crystal & space group & theory & heat of formation [eV/atom] & measured \\
\hline
Na$_{3}$AgS$_{2}$ & Ibam, #72 & r²SCAN & -1.03 & - \\
Ti$_{2}$Al$_{7}$C & R-3m, #166 & GGA-PBEsol & -0.27 & - \\
MgNi$_{2}$Ga & Fm-3m, #225 & r²SCAN & -0.30 & - \\
Li$_{2}$CuP & P6$_{3}$/mmc, #194 & r²SCAN & -0.64 & - \\
Sc$_{5}$Ru$_{3}$ & P6$_{3}$/mcm, #193 & r2SCAN+rVV10 & -0.43 & - \\
ZrSc3Ru4 & Im-3m & PET-OMAD-S (machine-learned potential) & -0.58 & - \\
gamma-TiAl & P4/mmm, #123 & PW91 & -0.42 & formation enthalpy = -72.7 kJ/mol \\
Sr$_{3}$Co$_{2}$O$_{5}$Cl$_{2}$ & I4/mmm, #139 & r²SCAN & -2.28 & - \\
In$_{2}$ZrCl$_{6}$ & Fm-3m, #225 & r2SCAN+rVV10 & -1.69 & - \\
FeNiSi & P6$_{3}$/mmc, #194 & r2SCAN+rVV10 & -0.36 & - \\
Li2HgCl4 & I-42m & GGA-PBEsol & -1.33 & - \\
Rb$_{2}$HgF$_{4}$ & P4/mmm, #123 & HSE & -2.21 & - \\
YZnSn & P6$_{3}$/mmc, #194 & r²SCAN & -0.69 & - \\
NaLuO$_{2}$ & R-3m, #166 & HSE & -2.88 & - \\
Sn$_{7}$Si & P-43m, #215 & PET-OMAD-S (machine-learned potential) & 0.05 & - \\
Pd$_{2}$In$_{3}$ & P-3m1, #164 & r²SCAN & -0.56 & formation enthalpy = -276.2 kJ/mol (powder, 320 K, liquid-tin solution calorimetry) \\